Q: What does r2SCAN meta-GGA give for Zr6RuSe2 [P-62m]?
A: The density of electronic states at ε_F is 0.69 per eV per atom.

Task: estimate the r²SCAN+rVV10 result for ZnMoTeO6 [P21212].
Answer: atomic volume 12.9 A^3/atom
Measurements on it find a volume of 13.16 Å³/atom (293 K, diffraction).

Task: estimate the DFT (PBEsol) result for Hf3Ti2In3 [Immm].
Answer: softest optical mode frequency at q = 0 (negative if unstable) 76.56 cm^-1

Q: What does r2SCAN meta-GGA give for YRu2RhB2 (0 0 1) [Cmmm] (Ru2Rh termination above YB2)?
A: The work function Φ is 4.36 eV.

Q: What does r²SCAN + spin-orbit coupling give for Cd2PaNpO8 [Cmmm]?
A: The VB spin splitting is 0.00 meV, the valence-band spin-splitting coefficient α is 0.00 eV Å, the spin-splitting energy ΔE (CB) is 0.00 meV and the spin-splitting parameter α of the conduction band is 0.00 eV Å.

Q: What does r2SCAN meta-GGA give for La2Zn2Si [C2/m]?
A: The stiffness matrix element C46 is -2.0 GPa.

Task: estimate the r²SCAN+rVV10 result for La8Bi3As3 [C2].
Answer: μ_0M 0.024 T and spin polarisation at the Fermi level -8 %

Task: estimate the PET-MAD-S 1.6 (machine-learned potential) result for Rb2NaInI4 [P2/m].
Answer: softest optical mode frequency at q = 0 (negative if unstable) 25.93 cm^-1

Task: estimate the DFT (PBEsol) result for NdThNi4 [P6/mmm].
Answer: atomic volume 17.7 A^3/atom

Task: estimate the r²SCAN+rVV10 result for Cs2PbAs2S6 [P-3m1].
Answer: imaginary part of the interband dielectric function at 0.5 eV 0.07, imaginary part of the interband dielectric function at 0.75 eV 0.88, imaginary part of the interband dielectric function at 1 eV 3.0, imaginary part of the interband dielectric function at 1.25 eV 3.9, imaginary part of the interband dielectric function at 1.5 eV 4.6 and imaginary part of the interband dielectric function at 2 eV 4.1

Task: estimate the r²SCAN+U result for RbCrAs2O7 [P-1].
Answer: hull distance 0.0 meV per atom and D_calc 4.17 g/cc

Task: estimate the HSE06 + spin-orbit coupling result for an AlSb/Ga0.3125In0.6875As heterostructure, (001) orientation, at the in-plane lattice constant of InAs.
Answer: conduction band offset ΔE_c (positive if lower in the first layer) -1.340 eV, valence band offset ΔE_v (positive if lower in the second layer) 0.125 eV, calculated E_g(first layer) 1.419 eV and calculated E_g(second layer) 0.205 eV

Task: estimate the HSE06+D3 result for SbAs3Se2Te4 [Pm].
Answer: calculated band gap 0.47 eV

Q: What does r²SCAN + spin-orbit coupling give for n-type conduction in Ba3CrO6 [Cmc21] (remark: The undoped crystal's own electrons and holes change the coefficient by 10 μV/K or more up to 10¹⁹ per cm³ at 600 K and up to 10²⁰ at 900 K, and the second set's often at heavier doping and lower temperature too. Those values, of which some even have their sign reversed, hang on the gap, and on giving electrons and holes the same relaxation time. r2SCAN usually makes a gap too narrow. HSE06 gives these bands a gap of 1.86 eV; The electrons are so heavy that they may hop rather than move in bands, which the calculation assumes)?
A: The 600 K Seebeck coefficient when doped to 1e+18 carriers per cubic centimeter is -125 uV/K, the 600 K Seebeck coefficient when doped to 1e+19 carriers per cubic centimeter is -610 uV/K, the 600 K Seebeck coefficient when doped to 1e+20 carriers per cubic centimeter is -423 uV/K and the 600 K Seebeck coefficient when doped to 1e+21 carriers per cubic centimeter is -223 uV/K.

Q: What does HSE06 hybrid DFT give for C11H11NO5Zn [P21]?
A: The calculated energy band gap of an isolated layer is 5.29 eV.

Q: What does r2SCAN meta-GGA give for Ti3Mn2Al [P4/mmm]?
A: The atomic volume is 14.1 A^3/atom.

Task: estimate the r²SCAN shifted to the HSE06 gap result for cesium gadolinium sulfate [P-3].
Answer: zero-frequency electronic refractive index 1.52, high-frequency dielectric constant ε_∞ 2.31, optical constant n at 589 nm 1.53, birefringence in the long-wavelength limit 0.013, optical anisotropy Δn (589 nm) 0.013 and Abbe number V_d 88

Q: What does r²SCAN+U+rVV10 give for C4H6MnO5 [Pna21]?
A: The average QTAIM atomic volume of Mn is 10.5 Å^3, the average QTAIM atomic volume of H is 4.8 Å^3, the average QTAIM atomic volume of C is 7.0 Å^3 and the average QTAIM atomic volume of O is 16.7 Å^3.

Q: What does PBEsol+DMFT give for MnPt2Zn8 (0 0 1) [Immm] (10.5 Å film) (remark: not the ground state)?
A: The maximum dynamically screened moment of a d shell in the paramagnetic state is 2.794 μB and the maximum equal-time d-shell moment is 3.084 μB.

Task: estimate the r2SCAN meta-GGA result for neutral La_i in La2Pt2Pd4B [I4/mmm] (36-atom cell, from the pure elements).
Answer: E_f 3.11 eV

Q: What does r2SCAN meta-GGA give for wurtzite-derived beryllium silicon nitride (1 1 0) (BeN termination above BeN and SiN)?
A: The calculated surface bandgap E_g is 1.87 eV.

Q: What does r²SCAN+U+rVV10 give for CsGeVI6 [C2]?
A: The V_zz(Cs) is -5.29 ×10²¹ V/m², the EFG asymmetry (Cs) is 0.01, the magnitude of C_Q(Cs) is 0.439 MHz, the highest ν_NQR(Cs) is 0.094 MHz, the V_zz(Ge) is -0.146 ×10²¹ V/m² and the EFG asymmetry (Ge) is 0.64.

Task: estimate the HSE06 + spin-orbit coupling result for mobile holes (h⁺) in BaGeS2 [P21/c].
Answer: 900 K Seebeck coefficient when doped to 1e+18 carriers per cubic centimeter 686 uV/K, 900 K Seebeck coefficient when doped to 1e+19 carriers per cubic centimeter 488 uV/K, 900 K Seebeck coefficient when doped to 1e+20 carriers per cubic centimeter 292 uV/K and 900 K Seebeck coefficient when doped to 1e+21 carriers per cubic centimeter 120 uV/K

Task: estimate the r2SCAN meta-GGA result for Gd4Mo4O11 (1 2 0) [Pbam] (remark: may be polar).
Answer: surface energy σ 1.82 J/m^2